1. HfZr3C4 [Pm-3m]: DFT (PBEsol) cell volume per atom 13 Å³ per atom
2. RhRbO₂ [R3̄m]: DFT (PBE) crystal density 6.58 g/cm³, energy above the convex hull of competing phases -56 meV/atom, cohesive energy of the solid 4.14 eV/atom
3. Ti2CuAl [P3m1]: EAM (force field) bulk modulus 88 GPa
4. VRh₂Ge [I4/mmm]: DFT (PBE) crystal density 9.83 g/cm³, energy above the convex hull of competing phases -10 meV/atom, cohesive energy of the solid 5.62 eV/atom, total DOS at the Fermi energy 0.85 per eV per atom
5. BeLi₂PCl [P4/nmm]: r2SCAN meta-GGA cell volume per atom 15 Å³ per atom
6. CoHf₅LuTe₂ [Amm2]: r2SCAN+rVV10 crystal density 12.37 g/cm³, energy above the convex hull of competing phases 77 meV/atom, cohesive energy of the solid 5.88 eV/atom, total DOS at the Fermi energy 0.54 per eV per atom
7. Tl2TeO3 [P21/c]: r2SCAN+rVV10 cell volume per atom 20 Å³ per atom [measured: Tl2TeO3 (Pban): volume = 20.07 Å³/atom (diffraction)]
8. InMgYTe₃ [R3m]: DFT (PBE) crystal density 4.87 g/cm³, energy above the convex hull of competing phases 25 meV/atom, cohesive energy of the solid 3.48 eV/atom
9. lithium orthothiostannate (Li₄SnS₄) [C2/c]: r2SCAN meta-GGA calculated minimum direct band gap 2.82 eV [measured: Li4SnS4 (orthorhombic, Pnma): band gap = 3.54 eV]
10. LiSbO3 [R3c]: r2SCAN meta-GGA total (electronic + ionic) dielectric constant 13
11. URbTeSe [R3̄m]: DFT (PBE) cell volume per atom 35 Å³ per atom
12. VNa₂TeO₆ [P2₁/c]: r2SCAN meta-GGA crystal density 4.98 g/cm³, energy above the convex hull of competing phases 102 meV/atom, cohesive energy of the solid 4.47 eV/atom
13. VNa₃Se₄ [I4̄3m]: DFT (PBEsol) elastic stiffness c44 0.85 GPa, Poisson's ratio νH in the Hill approximation 0.426
14. Pt₃YH [R3m]: DFT (PBEsol) net magnetic moment μ 0.0 μB/atom
15. Nb5Se4 [I4/m]: r2SCAN+rVV10 net magnetic moment μ 0.0 μB/atom
16. PdLaH₃ [Pm3̄m]: r2SCAN meta-GGA ΔHf -0.6 eV/atom
17. Al₃Ga₂CuCe₃ [P6̄2m]: DFT (PBE) cell volume per atom 21 Å³ per atom
18. GaBP2 [P3m1], neutral B vacancy, 36-atom cell, from the pure elements: DFT (PBEsol) formation energy 0.8 eV
19. YNdSbTe₃ [Pm]: r2SCAN+rVV10 spin polarization P of the electric current (P < 0 for minority spin) 0.0 %, rms Fermi velocity 12.90 10⁵ m/s, smallest principal value of the plasma frequency tensor 0.59 eV, resistivity × mean free path (ρλ) 33.2 10⁻¹⁶ Ω m², ρλ figure of merit along the optimum axis 22.2 10⁻¹⁶ Ω m², maximum plasma frequency over all directions 5.41 eV
20. ordered TaGe₀.₅Si₁.₅ [P4mm], using the W₂GeSi₃ cell parameters: DFT (PBEsol) ρ(300 K) 9 micro-ohm cm [measured: unstrained TaGe0.5Si1.5 (alloy, P6222): resistivity = 73 μΩ cm (298 K)]
21. Tc₄ZrSc [F4̄3m]: r2SCAN meta-GGA net magnetic moment μ 0.0 μB/atom
22. CsReO4 [I41/a]: DFT (PBE) crystal density 4.60 g/cm³, energy above the convex hull of competing phases -269 meV/atom, cohesive energy of the solid 5.47 eV/atom [measured: CsReO4 (orthorhombic H0_4, Pnma): density = 4.99 g/cm³]
23. IrCs₂O₃ [Immm]: r2SCAN+rVV10 elastic shear modulus 20 GPa, E-modulus 54 GPa
24. RbLiReCl6 [Pmmm]: r2SCAN+rVV10 net magnetic moment μ 0.0 μB/atom